First-principles data

With r2SCAN, we obtain for SrRu2As2 [I4/mmm] (remark: metallic, and in good metals electrons carry most of the heat) an electronic thermal conductivity by Wiedemann Franz at 300 K of 20 W/(m K), a bulk over shear modulus of 1.98, a longitudinal sound speed of 4.38 km/s, a transverse sound speed of 2.41 km/s, a mean sound speed of 2.69 km/s, a Debye temperature of 295 K and a minimum lattice thermal conductivity of 0.70 W/(m K). In experiments on it, the Debye temperature is 271 K (ThCr2Si2-type tetragonal, ceramic, calorimetric, low-temperature heat capacity).
Calculations on rhombohedral BiGaO3 [R-3, no. 148] with SG4 yield a mean electronic relative permittivity of 4.890, a long-wavelength refractive index (mean over directions) of 2.211 and a birefringence (extraordinary less ordinary index) of -0.096.
With r2SCAN, we obtain for cubic Al4Sb3As [P-43m, no. 215] a Frohlich mass (hole) of 0.45 m_e and a Frohlich mass (electron) of 0.19 m_e.
Calculations on cubic Cs2ZnGeCl6 [Fm-3m, no. 225] with r2SCAN+rVV10 yield an energy above hull of 34 meV/atom, a cohesive energy of 3.22 eV/atom and a density of 3.84 g/cm³.
Calculations on monoclinic Ba2NdAlO5 [P2_1, no. 4] with r2SCAN (remark: 4f levels left out) yield an energy above hull of 14 meV/atom and a density of 5.78 g/cm³.
With HISS, we obtain for Re on the Pt site (10-fold site) in orthorhombic Pt3Ge2 [Cmcm, no. 63] (16.7% Re-doped) a density of states within about 0.4 eV of the Fermi level of 0.278 states/eV per atom.
With HSE06, we obtain for monoclinic AuV3O9 [C2/c, no. 15] a computed band gap of 2.9 eV.
With r2SCAN+rVV10, we obtain for orthorhombic Rb2BaCeS4 [Imma, no. 74] a mean Bader charge (Rb) of 0.80 e, a mean Bader charge (Ba) of 1.45 e, a mean Bader charge (Ce) of 1.98 e and a mean Bader charge (S) of -1.26 e.
Calculations on Cu5InF8 [I-4] with BLYP (remark: doubtful: it includes the strain energy of another functional's geometry) yield a formation energy of -1.5 eV/atom.
Calculations on cubic Cr3B7O13Cl boracite with HSE06 yield a sizes of the largest moments within atomic spheres (Cr) of 3.17 μB.
Calculations on orthorhombic K4SiGeP4 [I222, no. 23] with PBEsol yield a volume of 27 Å³/atom.
Calculations on HfTiO4 [Pmn21] with PBEsol yield a lowest optical phonon at the zone centre (negative if imaginary) of 58.40 cm⁻¹.
Calculations on Ni on the Cu site in orthorhombic Cs3AgCu2Te2S [Cmcm, no. 63] with r2SCAN, against HSE06's band edges yield a defect's donor level, below the conduction-band bottom of 2.00 eV, a defect's acceptor level, above the valence-band top of 1.91 eV, a defect's deepest level, from the nearer band edge of 0.69 eV, a peak of the defect's emission of 1.55 eV and a defect's classical barrier to capture of 1.68 eV.
With PBEsol, we obtain for monoclinic PdAg2Sn4 [C2/m, no. 12] a lowest optical phonon at the zone centre (negative if imaginary) of 52.93 cm⁻¹.
Calculations on cubic Ga3AlN4 [P-43m, no. 215] with r2SCAN yield a rms displacement along one axis at 0 K (Ga) of 0.035 Å, a rms displacement along one axis at 0 K (Al) of 0.042 Å and a rms displacement along one axis at 0 K (N) of 0.048 Å.
With r2SCAN, we obtain for monoclinic Pb2GdSbO6 [C2/m, no. 12] a mean Bader basin volume (Pb) of 21.1 Å³, a mean Bader basin volume (Gd) of 14.0 Å³, a mean Bader basin volume (Sb) of 8.8 Å³ and a mean Bader basin volume (O) of 13.6 Å³.
Calculations on the (001) surface of DyAsTe [Pnma] (ending in Dy over Te, from the bulk band edges) with r2SCAN (remark: 4f levels left out) yield a surface ionization energy of 4.4 eV.
Calculations on amorphous Si81Al12Zr7 oxynitride with 66% N with r2SCAN+rVV10 (remark: a learned potential made the glass) yield a Cahill-Pohl minimum thermal conductivity at 300 K of 1.4 W/(m K), a Cahill-Pohl minimum thermal conductivity at high temperature of 2.0 W/(m K), a longitudinal speed of sound of 8.51 km/s and a transverse speed of sound of 4.86 km/s.
With r2SCAN+rVV10, we obtain for K3CuCl5 [Ibam] an effective density of valence states at 300 K of 2.2e+20 per cm³, a distance to the next valence band of its spin of 0.00 eV and a distance to the valence top of the other spin of 0.15 eV.
With r2SCAN+U, we obtain for monoclinic CeCoPa2O8 [P2/m, no. 10] a mean Bader charge (Ce) of 2.43 e, a mean Bader charge (Co) of 1.45 e, a mean Bader charge (Pa) of 2.98 e and a mean Bader charge (O) of -1.23 e.
With r2SCAN, we obtain for orthorhombic TlNiUS3 [Cmcm, no. 63] a spin polarisation of current of 100 %.
Calculations on vanadium on the Sr site in orthorhombic Sr2Sn [Pnma, no. 62] (Wyckoff 4c, x = 0.15, y = 0.25, z = 0.57, in the chemical potential limit that most favors the defect) with r2SCAN with HSE06 band edges yield a formation energy with Fermi level in mid gap of 1.65 eV.
With r2SCAN, we obtain for tetragonal Gd3AlO [P4/mbm, no. 127] a largest atomic moment of 7.08 μB, a magnetisation of 2.39 T, a size of the spin polarisation at Fermi level of 28 % and a lead of parallel spins over the best other order of 5 meV per magnetic atom.
Calculations on triclinic Sn2W3Cl14 [P1, no. 1] with r2SCAN+U+rVV10 yield an energy above hull of 70 meV/atom and a density of 4.19 g/cm³.